DFT results

LDA run on potassium niobium oxide (space group R-3) (remark: doubtful: it includes the strain energy of another functional's geometry) finished: E_f = -2.83 eV atom⁻¹; vs experiment: KNbO3 (orthorhombic perovskite, Amm2): formation enthalpy = -1336 kJ/mol (powder, 298 K, oxide melt solution calorimetry with thermochemical cycle)
optB88-vdW run on Sc4BS3 (space group Cmmm) finished: E_f = -1.78 eV atom⁻¹
r2SCAN run on VWSiN (space group Pmm2) finished: E_f = -0.32 eV atom⁻¹
OFR2 run on HfTi3Zn2 (space group P4mm) (remark: doubtful: it includes the strain energy of another functional's geometry) finished: E_f = -0.17 eV atom⁻¹
PBEsol run on NbAg3Se4 (space group P-43m) finished: E_f = -0.38 eV atom⁻¹
r2SCAN run on beta-Sn4Ir finished: E_f = -0.15 eV atom⁻¹
HSE06 run on GaCuSeS (space group Cc) finished: E_f = -0.68 eV atom⁻¹
r2SCAN run on KTlHfF6 (space group P-31c) finished: E_f = -3.40 eV atom⁻¹
r2SCAN run on BaZnInGa2 (space group Imm2) finished: E_f = -0.45 eV atom⁻¹
MACE-MPA-0 (machine-learned potential) run on Mn5B3 (space group I4/mcm) finished: E_f = -0.47 eV atom⁻¹
r2SCAN run on GaSr2Si3 (space group Fmmm) finished: E_f = -0.46 eV atom⁻¹
MS-B86bl run on PtMnSrAs2 (space group F222) (remark: doubtful: it includes the strain energy of another functional's geometry) finished: E_f = -0.72 eV atom⁻¹